Calculated properties

Q: What does r²SCAN give for Pd2ZrTl (No. 225)?
A: The formation energy is -0.52 eV/atom.

Q: What does r²SCAN give for Al4P3As (P-4m2) (on the lattice of Ga4P3As)?
A: The computed smallest direct gap is 1.807 eV.

Task: estimate the SevenNet-l3i5 (machine-learned potential) result for ZnTe (F-43m) (+0.8% biaxial strain in the (001) plane).
Answer: volume 29.8 Å³/atom
In the lab, unstrained ZnTe (F-43m) shows a volume of 28.22 Å³/atom (diffraction).

Task: estimate the PET-OMAD-S (machine-learned potential) result for LaSn2Pb (P4/mmm).
Answer: bulk modulus 54 GPa